First-principles data

Q: What does r²SCAN+rVV10 give for Cd2Cl7Cs2Tl [I4/mmm]?
A: The volume per atom is 30.3 Å³/atom.

Q: What does r²SCAN+U+rVV10 give for I3Mn2O5Sb3 [P-1]?
A: The volume per atom is 23.0 Å³/atom.

Task: estimate the HSE06+D3 result for SeO3 [Cmcm].
Answer: volume per atom 21.1 Å³/atom
In experiments on SeO3 (P-421c), the volume is 15.32 Å³/atom (diffraction).

Q: What does HSE06+D3 give for Au2F8Mg [C2/m]?
A: The volume per atom is 14.1 Å³/atom.
Experimentally, Au2F8Mg (P21/c) has a volume of 14.02 Å³/atom (diffraction).

Task: estimate the r²SCAN result for GaMo4NiS8 [F-43m].
Answer: volume per atom 17.3 Å³/atom

Task: estimate the DFT-LDA result for GaIn2SbTe6 [Pm].
Answer: volume per atom 28.9 Å³/atom

Task: estimate the vdW-DF2 result for RhTeZn [F-43m].
Answer: volume per atom 22.2 Å³/atom

Q: What does DFT-LDA give for molybdenum diphosphide [Cmc21] (at 3 GPa)?
A: The volume per atom is 14.1 Å³/atom.

Q: What does r²SCAN give for Cr5Po2Te6 [P-3m1]?
A: The volume per atom is 26.4 Å³/atom.

Q: What does optB88-vdW give for gamma-N3Nb4?
A: The volume per atom is 12.2 Å³/atom.

Q: What does r²SCAN give for Nd3ZnO [Cmcm]?
A: The volume per atom is 23.5 Å³/atom.

Q: What does r²SCAN give for Ca4In3Li [R32]?
A: The volume per atom is 28.3 Å³/atom.

Task: estimate the r²SCAN result for AcO6PdTe [P-31c].
Answer: volume per atom 14.7 Å³/atom

Q: What does r²SCAN give for AgAs3La2Pd4 [P-4m2]?
A: The volume per atom is 19.9 Å³/atom.

Task: estimate the MS-B86bl result for AuBaGe3 [I4mm].
Answer: volume per atom 22.6 Å³/atom

Task: estimate the GGA-PBEsol result for AuBaPt4 [P-6m2].
Answer: volume per atom 19.3 Å³/atom

Q: What does r²SCAN give for AlFe2Ir2SnTi2 [P-4m2] (-3% uniaxial strain along [110])?
A: The volume per atom is 14.0 Å³/atom.

Task: estimate the r²SCAN result for filled skutterudite Fe4LaP12.
Answer: volume per atom 14.0 Å³/atom
Experiment gives it a volume of 14.13 Å³/atom (diffraction).

Task: estimate the r²SCAN result for MoSnV4 [Cmmm].
Answer: volume per atom 14.9 Å³/atom

Task: estimate the r²SCAN result for Li3PmS6Sc2 [C2/m].
Answer: volume per atom 19.3 Å³/atom

Q: What does GGA-PBEsol give for AlAuSr2 [R3m]?
A: The volume per atom is 34.5 Å³/atom.

Task: estimate the GGA-PBEsol result for Cu2FrRbTe2 [Cm].
Answer: volume per atom 33.3 Å³/atom

Q: What does r²SCAN give for AlMg2Pt4Y [R-3m]?
A: The volume per atom is 17.0 Å³/atom.

Q: What does GGA-PBEsol give for Y4SbS3 [Cmmm]?
A: The volume per atom is 22.4 Å³/atom.

Q: What does PET-OMat-S (machine-learned potential) give for V2WSi6 [C222]?
A: The volume per atom is 13.1 Å³/atom.

Task: estimate the r²SCAN+rVV10 result for 1T-tantalum carbosulfide.
Answer: volume per atom 16.0 Å³/atom

Task: estimate the r²SCAN result for AgGdTe2 [P-421m].
Answer: volume per atom 30.5 Å³/atom

Q: What does r²SCAN+rVV10 give for NpPu3Rb4Te8 [R-3m]?
A: The volume per atom is 38.6 Å³/atom.

Task: estimate the r²SCAN result for TiFeCo2Ir2Al2 [P-4m2].
Answer: volume per atom 13.1 Å³/atom

Q: What does GFN1-xTB (tight binding) give for ordered Sn0.25Si0.75 [Cmcm] (-1% biaxial strain in the (001) plane)?
A: The volume per atom is 23.6 Å³/atom.

Task: estimate the optB86b-vdW result for AgAu7(SeO3)8 [P-1].
Answer: volume per atom 15.6 Å³/atom

Q: What does r²SCAN+U give for Ag2Cl6NaPu [R-3]?
A: The volume per atom is 26.6 Å³/atom.